Cr2N (dichromium nitride) [P-31m] by r²SCAN → volumetric expansion from zero-point vibrations relative to the static lattice 0.91 % of volume, equilibrium volume at 300 K 10.41 A^3/atom, ρ(300 K) 6.27 g/cm^3, static bulk modulus 176 GPa, modulus of hydrostatic compression at a temperature of 0 K 167 GPa, modulus of hydrostatic compression at a temperature of 300 K 163 GPa [expt.: volume 9.97 Å³/atom (diffraction), density 6.51 g/cm³ (hexagonal, theoretical density), bulk modulus 275 GPa (powder, synchrotron X-ray diffraction in a diamond anvil cell)]